Simulation summary

Compound, Space group, Case, Functional, Remark, Theoretical E_gap [eV], experimental value
hexagonal ordered MoSb0.5P0.5, "P-6m2, no. 187", constrained to the Mo2AsP lattice, LDA, -, 0.00, -
tetragonal Cs2HgF4, "I4/mmm, no. 139", -, r2SCAN+rVV10, -, 2.48, -
orthorhombic Mn2SnSe2S2, "Cmmm, no. 65", -, r2SCAN, -, 0.22, -
tetragonal TiIrNiAl, "P4mm, no. 99", -, PBEsol, -, 0.00, -
monoclinic tin(IV) dichloride difluoride (SnCl2F2), "P2/c, no. 13", -, HSE06, -, 3.86, -
monoclinic ordered Sc0.25Al0.75N, "Cm, no. 8", "Cm ordering, 42% unlike pairs", r2SCAN, -, 4.19, -
Cd4Br3Cl5, P-3m1, -, HSEsol, -, 4.49, -
monoclinic Fr2MgSnTe4, "C2/c, no. 15", -, r2SCAN+rVV10, -, 0.92, -
monoclinic In(TeO3)Cl, "P21/c, no. 14", -, an optimally tuned hybrid with spin-orbit coupling, -, 5.00, -
monoclinic ordered NiGe0.125Si0.875, "Pm, no. 6", "(100) biaxial strain, ε = +1.5%", PBEsol, -, 0.00, -
tetragonal CaTb2S4, "I-42d, no. 122", NM calculation, r2SCAN, 4f levels left out, 2.53, -
monoclinic SeSBr2, "Cc, no. 9", -, DD-RSH-CAM with spin-orbit coupling, -, 3.09, -
WVO4, Cmmm, at 8 GPa, SCAN, -, 0.00, -
orthorhombic zirconium(IV) oxide (ZrO2), "Pca21, no. 29", -, DD-r2SCANH with spin-orbit coupling, -, 6.15, ZrO2 (P21/c): band gap 5.5 eV
trigonal GaAlPSe, "P-3m1, no. 164", -, HSE06, -, 1.71, -
rhombohedral ordered In0.5Al0.5As, "R3m, no. 160", -, HSE06, -, 1.26, -